DFT results

Ba₄Sr₄Ca₄H₅F₁₉ in #111 by hybrid DFT (HSE06) → calculated electronic band gap 4.8 eV
Au3GaO4 in P-1 by hybrid DFT (HSE06) → calculated electronic band gap 0.9 eV
MgHgS₂ in #26 by vdW-DF3-opt1 → calculated electronic band gap 1.1 eV
MnV₄O₁₂ in #1 by hybrid DFT (HSE06) → calculated electronic band gap 3.0 eV
Nd₂Mo₄O₁₅ in #2 by hybrid DFT (HSE06) (remark: 4f levels left out) → calculated electronic band gap 3.9 eV
BiNb₆O₁₀(AsO₄)₅ in #81 by hybrid DFT (HSE06) → calculated electronic band gap 2.9 eV
BaHfN₂ in #129 by optPBE-vdW → calculated electronic band gap 1.3 eV [measured: band gap = 2.17 eV (polycrystal, optical absorption edge)]
La2InN in P63/mmc by hybrid DFT (HSE06) → calculated electronic band gap 0.0 eV